DFT results

- NiPt5Bi (P4/mmm): r2SCAN number of electrons in occupied 3d states per Ni atom 8.7, number of electrons in occupied 5d states per Pt atom 9.0, number of electrons in occupied 6s states per Bi atom 1.8
- YSi/AlSb(001) interface: r²SCAN with HSE06 band edges (remark: this method failed a lab check: a barrier's change between two contacts on one III–V crystal; this method failed a lab check: a barrier's change between two nitrides or other such compounds on Si or Ge) electron barrier height 0.952 eV, hole barrier height 0.619 eV
- trigonal Co₂Ac₃LiO₉ (No. 164): r²SCAN+U hull distance 0.0 meV/atom, density ρ 8.96 g cm⁻³, DFT+SOC formation energy -2.591 eV atom⁻¹
- triclinic ScSe₂ (No. 2), free-standing 2D crystal, thickness of 3 layers: rVV10 energy of cleavage 0.5 J m-2
- monoclinic SnBiCsSe₄ (No. 11), 119Sn Mössbauer spectrum: r²SCAN+rVV10 δ_IS (Sn, rel. to CaSnO₃ or SnO₂) 1.50 mm/s, electric quadrupole splitting at the tin nucleus 0.50 mm/s, main component V_zz of the EFG tensor at Sn -5.47 ×10²¹ V/m², η of the EFG at Sn 0.84
- tetragonal TaLaSi (No. 129): r2SCAN cohesive energy (E_coh) 6.09 eV atom⁻¹, density ρ 8.28 g cm⁻³, DFT+SOC formation energy -0.573 eV atom⁻¹
- tetragonal In₃Te₂Se (No. 139): r²SCAN+rVV10 product of resistivity and electron mean free path along the least favourable axis 13.5 ×10⁻¹⁶ Ω m²
- tetragonal Ni₄Ca₂Ge₃P (No. 99): r2SCAN optical absorption per unit volume of a small spherical particle in water between 400 and 700 nm 20 μm²/μm³, optical absorption per unit volume of a small spherical particle in water between 700 and 1350 nm 9.2 μm²/μm³
- h-yttrium indium oxide, V_In⁰, μ_In at the In-rich limit: r2SCAN unrelaxed formation energy E_f 9.57 eV, ΔM_net 1 Bohr magnetons
- interface between Ir(111) and KBr(110): r²SCAN+rVV10 interfacial spacing d 2.76 Å
- α-molybdenum trioxide (No. 62): r²SCAN+rVV10 B/G 1.24, longitudinal sound velocity v_L 5.11 km/s, shear wave velocity 3.18 km/s, average sound speed v_avg 3.51 km/s, Debye temperature (Θ_D) 452 K, minimum lattice thermal conductivity κ_min 1.2 W m⁻¹ K⁻¹ [lab value: Debye temperature = 340 K (calorimetric, specific heat)]
- trigonal Sr₃Ga₃Ge₂NbO₁₄ (No. 150): HSE06 optical permittivity ε_opt 3.29, refractive index (RI) 1.82, refractive index anisotropy (Δn) 0.069, sub-gap reflectivity R 0.084, clamped-ion polarisability 32.3 Å³ per formula unit
- NiS2 (Pnnm): r2SCAN m_h* along c 0.31 m₀, hole mass along the a-axis 0.50 m₀, b-axis hole mass m_h,b 8.5 m₀
- Tl2TiO3 (Pnma), electrons: HSE06 + spin-orbit coupling peak τ-scaled power factor σS²/τ at 300 K 6.1 ×10¹⁰ W/(m K² s), peak τ-scaled power factor σS²/τ at 600 K 19 ×10¹⁰ W/(m K² s), peak τ-scaled power factor σS²/τ at 900 K 34 ×10¹⁰ W/(m K² s)
- cubic PbOsVLi (No. 216): PBEsol (remark: doubtful: two programs disagree under PBEsol) isotropic average of the lattice thermal conductivity tensor at 300 K 3.242 W m⁻¹ K⁻¹, average lattice thermal conductivity of the isotopically pure crystal at 300 K 3.251 W m⁻¹ K⁻¹
- tetragonal Cr₃Ta₂ (No. 139): RPA@r²SCAN ΔE_f 0.0 eV atom⁻¹
- cubic Np₃CaK₄O₁₂ (No. 229): r²SCAN+U hull distance 0.0 meV/atom, density ρ 5.87 g cm⁻³
- rhombohedral BeRb₂GeCl₆ (No. 160): r²SCAN+rVV10 mean net atomic charge of Rb from Bader analysis 0.90 e, mean net atomic charge of Be from Bader analysis 1.72 e, mean net atomic charge of Ge from Bader analysis 1.13 e, mean net atomic charge of Cl from Bader analysis -0.77 e
- tetragonal Cu₃Pd₅ (No. 123), applied [100]–[001] shear of +1.5%: MEAM (force field) E_strained − E_unstrained 0.745 meV/atom, shear stress τ 1.205 GPa
- orthorhombic VSc₃O₇ (No. 20), free carriers (electrons): r²SCAN + spin-orbit coupling peak τ-scaled power factor σS²/τ at 300 K 8.9 ×10¹⁰ W/(m K² s), peak τ-scaled power factor σS²/τ at 600 K 19 ×10¹⁰ W/(m K² s), peak τ-scaled power factor σS²/τ at 900 K 25 ×10¹⁰ W/(m K² s)
- orthorhombic TaCrO₅ (No. 62): r²SCAN+U product of resistivity and electron mean free path along the least favourable axis 248 ×10⁻¹⁶ Ω m², current spin polarization 100 %
- Mg2TaO4 (Imm2): r2SCAN density ρ 6.17 g cm⁻³, E_hull (compound itself excluded from the hull) 84 meV/atom, cohesive energy (E_coh) 6.16 eV atom⁻¹
- NiV2O6 (Amm2): SevenNet-0 (machine-learned potential) bulk modulus K 57 GPa
- trirutile-type magnesium tantalate: HSE06 calculated min. direct gap 4.49 eV, calculated SOC-corrected band gap 4.45 eV, calculated smallest same-k valence-to-conduction gap with SOC 4.49 eV [lab value: band gap = 4.28 eV (absorption edge in optical transmission), optical gap = 4.28 eV (at an unstated temperature, from the absorption edge in transmission, on a single crystal)]
- YRh4Ag (F-43m): r2SCAN reflectance at 450 nm 57 %, reflectance at 550 nm 63 %, reflectance at 633 nm 66 %, reflectance at 650 nm 68 %
- KInAs (C2/m): r²SCAN+rVV10 energy spacing of the two uppermost valence bands 0.55 eV
- La2NF2 (P-3m1): r²SCAN+rVV10 unsigned quadrupole coupling constant (QCC) of N 0.061 MHz, max. NQR freq. (N) 0.046 MHz, main component V_zz of the EFG tensor at F 0.51 ×10²¹ V/m², η of the EFG at F 0.00
- trigonal Mg₂Na₁₄Te₉ (No. 147), Co_Mg: r²SCAN+rVV10 with HSE06 band edges emission FWHM at 300 K for hole capture in charge state -1 0.31 eV
- monoclinic ScY₃S₆ (No. 11): r²SCAN shifted to the HSE06 gap calculated absorption onset energy minus bandgap 0.61 eV, direct-transition absorption onset at α = 10 × 10⁴ cm⁻¹ 3.45 eV, α at 589 nm (direct transitions only) 0.082 per μm, limiting efficiency of a 0.5-micrometre-thick solar cell based on the direct absorption spectrum 11.3 %
- orthorhombic SnAuMg₃ (No. 51): r2SCAN mean atomic volume 22 Å3/atom
- trigonal manganese phosphorus trisulfide (No. 162), at a temperature of 600 K: r²SCAN+rVV10 lattice thermal conductivity κ_L in the a direction 3.1 W m⁻¹ K⁻¹, lattice thermal conductivity along [010] 3.1 W m⁻¹ K⁻¹, c-axis phonon thermal conductivity k_ph 0.85 W m⁻¹ K⁻¹
- rhombohedral LaSrPS (No. 160): r²SCAN+rVV10 and r²SCAN elastic constant C11 116 GPa, elastic constant C12 33.8 GPa, elastic constant C13 40.7 GPa, elastic constant C33 98.0 GPa, elastic constant C44 46.9 GPa, elastic constant C14 12.0 GPa